{"formula": "Tl2PtCl6 (K2PtCl6 type, Fm-3m, 36 atoms per cell)", "source": "experimental", "volume of the unit cell": "934 Å³, or 25.94 Å³ per atom"}
{"formula": "Fe3Si2O5(OH)4 (greenalite, P31m, 18 atoms per cell)", "source": "experimental", "volume of the unit cell": "195.8 Å³, or 10.88 Å³ per atom"}
{"formula": "Mn5C12O12 (P6/mmm, 29 atoms per cell, 293 K, diffraction)", "source": "experimental", "volume of the unit cell": "282.5 Å³, or 9.74 Å³ per atom"}
{"formula": "Sr (β (hcp), P63/mmc, 2 atoms per cell, phase stable above 486 K)", "source": "experimental", "volume of the unit cell": "111.8 Å³, or 55.92 Å³ per atom"}
{"formula": "ZrW2 (Fd-3m, Z = 8, diffraction)", "source": "experimental", "volume of the unit cell": "441.6 Å³, or 18.40 Å³ per atom"}
{"formula": "Bi8Se9 (R-3m, hexagonal axes, Z = 3, single crystal)", "source": "experimental", "volume of the unit cell": "1460 Å³, or 28.62 Å³ per atom"}
{"formula": "KFe3(SO4)2(OH)6 (jarosite, R-3m, hexagonal axes, Z = 3)", "source": "experimental", "volume of the unit cell": "794.2 Å³, or 10.18 Å³ per atom"}
{"formula": "MnS (rock salt, Fm-3m, 8 atoms per cell, 298 K, X-ray diffraction)", "source": "experimental", "volume of the unit cell": "142.5 Å³, or 17.81 Å³ per atom"}